DFT results

With DFT-r2SCAN, we obtain for Ca1 Na1 P2 Pt2 (Pmc2₁) a unscreened plasma energy of free electrons of 2.69 eV, a least unscreened plasma energy over polarisations of 2.33 eV, a lowest plasmon of 16.92 eV, a sunlight absorbed by an opaque piece of 61 % and a width of hyperbolic range of 0.04 eV. Calculations on Co3 Ru1 Y2 (P6₃/mmc) with DFT-r2SCAN yield a unscreened plasma energy of free electrons of 2.54 eV, a least unscreened plasma energy over polarisations of 2.13 eV, a lowest plasmon of 10.06 eV, a sunlight absorbed by an opaque piece of 40 %, a daylight through a 10 nm film of 17 % and a width of hyperbolic range of 0.00 eV. With DFT-r2SCAN, we obtain for HfRhZnAl (F-43m) a unscreened plasma energy of free electrons of 1.92 eV, a lowest plasmon of 15.41 eV, an interband onset of 0.92 eV, a plasmonic quality −ε1/ε2 at 633 nm of 0.03, a sunlight absorbed by an opaque piece of 46 % and a daylight through a 10 nm film of 32 %. Calculations on Pd1 Sc2 Zn3 (Fmmm) with DFT-r2SCAN yield a unscreened plasma energy of free electrons of 4.26 eV, a least unscreened plasma energy over polarisations of 3.50 eV, a lowest plasmon of 7.18 eV, a plasmonic quality −ε1/ε2 at 633 nm of 0.77, a sunlight absorbed by an opaque piece of 36 % and a daylight through a 10 nm film of 37 %. With DFT-r2SCAN, we obtain for Bi1 Hf1 O6 Sn1 (P4₂nm) a unscreened plasma energy of free electrons of 2.35 eV, a least unscreened plasma energy over polarisations of 0.50 eV, a lowest plasmon of 1.25 eV, a width of clear window above plasmon of 0.54 eV, a sunlight absorbed by an opaque piece of 74 % and a daylight through a 10 nm film of 73 %. Calculations on Pd1 Rh1 Sn2 Sr1 (I-4m2) with DFT-r2SCAN yield a unscreened plasma energy of free electrons of 4.73 eV, a least unscreened plasma energy over polarisations of 4.33 eV, a lowest plasmon of 12.08 eV, a plasmonic quality −ε1/ε2 at 633 nm of 0.29, a sunlight absorbed by an opaque piece of 42 % and a daylight through a 10 nm film of 46 %. With DFT-r2SCAN, we obtain for Ca3 Ga4 Zn7 (C2/m) a unscreened plasma energy of free electrons of 4.66 eV, a least unscreened plasma energy over polarisations of 4.22 eV, a lowest plasmon of 12.74 eV, a plasmonic quality −ε1/ε2 at 633 nm of 0.44, a sunlight absorbed by an opaque piece of 34 % and a daylight through a 10 nm film of 19 %. Calculations on Ni2 P2 Sc1 (I4/mmm) with DFT-r2SCAN yield a unscreened plasma energy of free electrons of 4.10 eV, a least unscreened plasma energy over polarisations of 3.91 eV, a lowest plasmon of 19.51 eV, a sunlight absorbed by an opaque piece of 46 %, a daylight through a 10 nm film of 27 % and a width of hyperbolic range of 0.00 eV. Calculations on Sc3ZrAg2 (P4/mmm) with DFT-r2SCAN yield a unscreened plasma energy of free electrons of 3.72 eV, a least unscreened plasma energy over polarisations of 2.77 eV, a lowest plasmon of 12.24 eV, a plasmonic quality −ε1/ε2 at 633 nm of 0.44, a sunlight absorbed by an opaque piece of 40 % and a daylight through a 10 nm film of 38 %. With DFT-r2SCAN, we obtain for MgZr3Zn2 (P4/mmm) a unscreened plasma energy of free electrons of 2.06 eV, a lowest plasmon of 14.77 eV, a sunlight absorbed by an opaque piece of 43 %, a daylight through a 10 nm film of 17 %, a width of hyperbolic range of 0.00 eV and a mean interband ε2 from 800 to 2500 nm of 32. Calculations on Ag4 Sr3 Zn4 (Immm) with DFT-r2SCAN yield a unscreened plasma energy of free electrons of 4.51 eV, a least unscreened plasma energy over polarisations of 4.26 eV, a lowest plasmon of 8.54 eV, a plasmonic quality −ε1/ε2 at 633 nm of 1.6, a sunlight absorbed by an opaque piece of 23 % and a daylight through a 10 nm film of 41 %. Calculations on Ir8 La3 Sn1 (R3m) with DFT-r2SCAN yield a unscreened plasma energy of free electrons of 2.37 eV, a lowest plasmon of 13.15 eV, a plasmonic quality −ε1/ε2 at 633 nm of 0.35, a sunlight absorbed by an opaque piece of 35 %, a daylight through a 10 nm film of 17 % and a width of hyperbolic range of 0.00 eV. With r2SCAN+rVV10, we obtain for Ta1 Te2 (R-3m) a unscreened plasma energy of free electrons of 3.99 eV, a least unscreened plasma energy over polarisations of 1.97 eV, a lowest plasmon of 7.67 eV, a sunlight absorbed by an opaque piece of 58 %, a daylight through a 10 nm film of 58 % and a width of hyperbolic range of 0.26 eV. In the lab, Ta1 Te2 (C2/m) shows a plasma energy of 2.83 eV (in the basal plane, 300 K, ab-plane reflectance). With DFT-r2SCAN, we obtain for CaScAl4 (F-43m) a unscreened plasma energy of free electrons of 4.52 eV, a lowest plasmon of 14.11 eV, a sunlight absorbed by an opaque piece of 39 %, a daylight through a 10 nm film of 14 % and a mean interband ε2 from 800 to 2500 nm of 33. With r2SCAN+rVV10, we obtain for Pu1 Sb1 (P4/mmm) a unscreened plasma energy of free electrons of 2.11 eV, a least unscreened plasma energy over polarisations of 1.94 eV, a lowest plasmon of 14.42 eV, a sunlight absorbed by an opaque piece of 51 %, a daylight through a 10 nm film of 32 % and a width of hyperbolic range of 0.00 eV. With DFT-r2SCAN, we obtain for Ni1 Zr1 (Pnma) a unscreened plasma energy of free electrons of 3.28 eV, a least unscreened plasma energy over polarisations of 2.83 eV, a lowest plasmon of 16.23 eV, a sunlight absorbed by an opaque piece of 41 %, a daylight through a 10 nm film of 21 % and a width of hyperbolic range of 0.00 eV. With DFT-r2SCAN, we obtain for SrPt5Si2 (Immm) a unscreened plasma energy of free electrons of 4.21 eV, a least unscreened plasma energy over polarisations of 3.23 eV, a plasmonic quality −ε1/ε2 at 633 nm of 0.16, a sunlight absorbed by an opaque piece of 42 %, a daylight through a 10 nm film of 26 % and a mean interband ε2 from 800 to 2500 nm of 34. Calculations on La1 Ni1 Sb2 (I4/mmm) with DFT-r2SCAN yield a unscreened plasma energy of free electrons of 3.75 eV, a least unscreened plasma energy over polarisations of 1.85 eV, a lowest plasmon of 14.50 eV, a sunlight absorbed by an opaque piece of 45 %, a daylight through a 10 nm film of 34 % and a width of hyperbolic range of 0.00 eV. Calculations on Co5 Li1 S8 (F-43m) with DFT-r2SCAN yield a unscreened plasma energy of free electrons of 1.58 eV, a lowest plasmon of 21.73 eV, a sunlight absorbed by an opaque piece of 61 %, a daylight through a 10 nm film of 38 % and a mean interband ε2 from 800 to 2500 nm of 14. With DFT-r2SCAN, we obtain for Co5 Ti4 W1 (P4/mmm) a unscreened plasma energy of free electrons of 3.67 eV, a least unscreened plasma energy over polarisations of 2.77 eV, a lowest plasmon of 16.38 eV, a sunlight absorbed by an opaque piece of 48 %, a daylight through a 10 nm film of 20 % and a width of hyperbolic range of 0.00 eV. With r2SCAN+rVV10, we obtain for Ca1 La2 Mg1 N1 (P4/mmm) a unscreened plasma energy of free electrons of 3.28 eV, a least unscreened plasma energy over polarisations of 3.17 eV, a lowest plasmon of 10.47 eV, a plasmonic quality −ε1/ε2 at 633 nm of 0.02, a sunlight absorbed by an opaque piece of 48 % and a daylight through a 10 nm film of 36 %. With DFT-r2SCAN, we obtain for Au1 Fr1 Tl2 (Cmcm) a unscreened plasma energy of free electrons of 3.61 eV, a least unscreened plasma energy over polarisations of 2.08 eV, a lowest plasmon of 6.28 eV, a sunlight absorbed by an opaque piece of 52 %, a daylight through a 10 nm film of 35 % and a width of hyperbolic range of 0.00 eV. Calculations on Cu2 Si1 (I4₁/amd) with DFT-r2SCAN yield a unscreened plasma energy of free electrons of 6.62 eV, a least unscreened plasma energy over polarisations of 6.09 eV, a lowest plasmon of 18.35 eV, a plasmonic quality −ε1/ε2 at 633 nm of 0.74, a sunlight absorbed by an opaque piece of 28 % and a daylight through a 10 nm film of 24 %. With DFT-r2SCAN, we obtain for Ag1 Cu7 (Cmmm) a unscreened plasma energy of free electrons of 8.91 eV, a least unscreened plasma energy over polarisations of 8.82 eV, a lowest plasmon of 9.47 eV, a plasmonic quality −ε1/ε2 at 633 nm of 1.3, a sunlight absorbed by an opaque piece of 19 % and a daylight through a 10 nm film of 41 %. Calculations on In1 Ru2 Y6 (Immm) with DFT-r2SCAN yield a unscreened plasma energy of free electrons of 1.57 eV, a least unscreened plasma energy over polarisations of 1.38 eV, a lowest plasmon of 12.21 eV, a sunlight absorbed by an opaque piece of 43 %, a daylight through a 10 nm film of 22 % and a width of hyperbolic range of 0.00 eV. Calculations on Ba2 Bi4 Pd1 Pt1 (Amm2) with r2SCAN+rVV10 yield a unscreened plasma energy of free electrons of 3.46 eV, a least unscreened plasma energy over polarisations of 2.15 eV, a lowest plasmon of 10.59 eV, a plasmonic quality −ε1/ε2 at 633 nm of 0.07, a sunlight absorbed by an opaque piece of 46 % and a daylight through a 10 nm film of 35 %. With DFT-r2SCAN, we obtain for Cu6 In1 (R-3) a unscreened plasma energy of free electrons of 7.87 eV, a least unscreened plasma energy over polarisations of 7.50 eV, a lowest plasmon of 13.10 eV, a plasmonic quality −ε1/ε2 at 633 nm of 2.0, a sunlight absorbed by an opaque piece of 21 % and a daylight through a 10 nm film of 45 %. With DFT-r2SCAN, we obtain for Sc4Pd2Ga (R-3m) a unscreened plasma energy of free electrons of 3.00 eV, a least unscreened plasma energy over polarisations of 2.63 eV, a lowest plasmon of 12.85 eV, a plasmonic quality −ε1/ε2 at 633 nm of 0.21, a sunlight absorbed by an opaque piece of 46 % and a daylight through a 10 nm film of 39 %. With r2SCAN+rVV10, we obtain for Ag2 Sb3 Sr3 (Cmcm) a unscreened plasma energy of free electrons of 1.87 eV, a least unscreened plasma energy over polarisations of 1.53 eV, a lowest plasmon of 12.27 eV, a sunlight absorbed by an opaque piece of 62 %, a daylight through a 10 nm film of 40 % and a width of hyperbolic range of 0.09 eV. With r2SCAN+rVV10, we obtain for K1 Pd1 Sb2 (R3m) a unscreened plasma energy of free electrons of 3.56 eV, a least unscreened plasma energy over polarisations of 1.26 eV, a lowest plasmon of 12.45 eV, a sunlight absorbed by an opaque piece of 53 %, a daylight through a 10 nm film of 34 % and a width of hyperbolic range of 0.10 eV. Calculations on W2RhPt2 (C2/m) with DFT-r2SCAN yield a unscreened plasma energy of free electrons of 5.52 eV, a least unscreened plasma energy over polarisations of 3.93 eV, a plasmonic quality −ε1/ε2 at 633 nm of 0.08, a sunlight absorbed by an opaque piece of 34 %, a daylight through a 10 nm film of 15 % and a width of hyperbolic range of 0.00 eV. Calculations on Ta2Ru6B (Fm-3m) with DFT-r2SCAN yield a unscreened plasma energy of free electrons of 4.87 eV, a lowest plasmon of 12.64 eV, a sunlight absorbed by an opaque piece of 41 %, a daylight through a 10 nm film of 11 % and a mean interband ε2 from 800 to 2500 nm of 36.